Computed values

Ba2SrCa4Hg [P4/mmm, no. 123] by r2SCAN -> cell volume per atom 46 Å^3/atom
alpha-gallium(III) nitride by r2SCAN -> heat of formation -0.7 eV per atom [measured: formation enthalpy -160 kJ/mol (298 K, thermochemical tables)]
CaCN2 [R-3m], at 2 GPa by PBEsol -> cell volume per atom 14 Å^3/atom [measured: CaCN2 (R-3m) at ambient pressure: volume 14.54 Å³/atom (diffraction)]
Li8Sb2O8(O2) [Pc, no. 7] by r2SCAN -> density ρ 4.17 g/cm^3, formation energy with respect to competing phases 21 meV atom⁻¹
SnGe3 [R3m, no. 160], (11-20) face, 8.5 Å slab, dangling bonds saturated with H by PBE -> surface ionization energy 4.5 eV
alpha-boron, (0001) plane strained biaxially by -2% by PBEsol -> hole conductivity effective mass (directional harmonic mean) 0.257 m0, total energy per atom referenced to zero strain 12.30 meV atom⁻¹, average in-plane stress (σ_xx + σ_yy)/2 (tensile > 0) -12.83 GPa [measured: unstrained B (β-rhombohedral, R-3m): hole mass 1.8 m_e]
FeOCl [Pmmn] by rev-vdW-DF2 (remark: not the ground state) -> heat of formation -1.1 eV per atom [measured: formation enthalpy -411 kJ/mol (powder, 298.15 K, HCl solution calorimetry)]
UPd5Al2 [I4/mmm, no. 139] by r2SCAN (remark: the magnetic order is undecided) -> magnetic moment 0.3 μ_B/atom